DFT results

AuSr<sub>2</sub>As in Fm-3m by HSE06 hybrid DFT => theoretical bandgap energy 0.8 eV
PtS in P4<sub>2</sub>/mmc by GW (G0W0 from PBE) => theoretical bandgap energy 1.1 eV [expt.: band gap = 0.64 eV (tetragonal, B17, polycrystal, thermal gap, p-type)]
InYCa<sub>2</sub>Se<sub>4</sub> in Cmmm by r2SCAN+rVV10 => magnetization M 0.0 μB/atom
NaLi2Cu3Cl6 in P31m by GGA-PBE (remark: doubtful) => static k value 7
Rh<sub>2</sub>PrSi<sub>2</sub> in I4/mmm, (104)-oriented surface by r2SCAN meta-GGA => γ<sub>surf</sub> 1.6 J/m²
Al<sub>2</sub>Mn<sub>3</sub>Li<sub>5</sub>O<sub>10</sub> in P-1 by GGA-PBE => magnetization M 0.0 μB/atom
AlB2-type ScB<sub>2</sub> in P6/mmm, 1.5 GPa by r2SCAN meta-GGA => ρ(300 K) 9 μΩ·cm [expt.: ScB2 (P6/mmm) at ambient pressure: resistivity = 55 μΩ cm]
orthorhombic TlF in Pbcm, sheet, 1 layer by HSE06@PBE => theoretical bandgap energy 4.6 eV
La3AuI3 in P21/m by GGA-PBE => atomic volume 38 Å^3/atom
trigonal LaO6SbSn in P312 by r2SCAN meta-GGA => hole effective mass in the heaviest direction 4.98 mₑ, splitting between the top two valence bands at the VBM 0.41 eV, closest approach in energy of the next band to the lowest conduction band in the vicinity of the CBM 1.44 eV, smallest separation ΔE<sub>min</sub> to the next band for near-edge hole states 0.04 eV
Ga<sub>5</sub>Rh<sub>4</sub>Ru in C2/m by GGA-PBE => E<sub>f</sub> -0.6 eV/atom
V<sub>3</sub>O<sub>5</sub> in Cmc2<sub>1</sub> by r2SCAN+U => density 4.30 g/cm^3 [expt.: V3O5 (Magnéli phase, P2/c): density = 4.76 g/cm³]
ScOsC2 in Cmcm by r2SCAN meta-GGA => E<sub>f</sub> -0.1 eV/atom
VTiLiO<sub>4</sub> in P4<sub>1</sub>22 by r2SCAN meta-GGA => atomic volume 10 Å^3/atom
Be<sub>2</sub>CaAs<sub>2</sub> in P-3m1 by r2SCAN meta-GGA => magnetization M 0.0 μB/atom
RuScB<sub>2</sub> in Pnma by r2SCAN meta-GGA => magnetization M 0.0 μB/atom
MoTaCN in Pmm2 by r2SCAN+rVV10 => atomic volume 11 Å^3/atom
NbRbO<sub>3</sub> in P4mm, (110)-oriented surface by r2SCAN+rVV10 => surface IP 6.1 eV
MgZnGa4O8 in F-43m by SevenNet-l3i5 (machine-learned potential) => Hill shear modulus 70.66 GPa, Hill-averaged Young's modulus 185.4 GPa, C11 221.5 GPa, C12 135.6 GPa, C44 98.62 GPa, Poisson's ratio (Hill) 0.312
luzonite Cu<sub>3</sub>AsS<sub>4</sub> by r2SCAN meta-GGA => C44 49.16 GPa, Poisson's ratio (Hill) 0.311, speed of sound (longitudinal, polycrystalline) 5.358 km s⁻¹, transverse sound velocity v<sub>t</sub> of the polycrystalline aggregate 2.808 km s⁻¹, elastic-constant Debye temperature T<sub>D</sub> 356.0 K [expt.: Cu3AsS4 (phase not stated): longitudinal speed of sound = 5.5 km/s (298 K, ultrasound), transverse speed of sound = 3.3 km/s (298 K, ultrasound)]
rock salt CaS in Fm-3m, (001) biaxial strain, ε = -1.5% by GGA-PBEsol => density 2.751 g/cm^3, mean NN distance 2.774 Å, minimum first-shell distance around S 2.774 Å, maximum first-shell bond length around sulfur 2.830 Å, strain along the (001) plane normal 0.508 % [expt.: unstrained CaS (oldhamite, Fm-3m): density = 2.58 g/cm³ (298 K)]
TlSbO<sub>3</sub> in P-31c by r2SCAN meta-GGA => atomic volume 18 Å^3/atom [expt.: TlSbO3 (P6322): volume = 17.40 Å³/atom (diffraction)]
MoSeTe in P6<sub>3</sub>mc, atomically thin sheet, number of layers: 1 by r2SCAN+rVV10 => energy of cleavage 0.4 J/m²
Mo2TaC2N in P-3m1 by SevenNet-l3i5 (machine-learned potential) => E<sub>f</sub> -0.2 eV/atom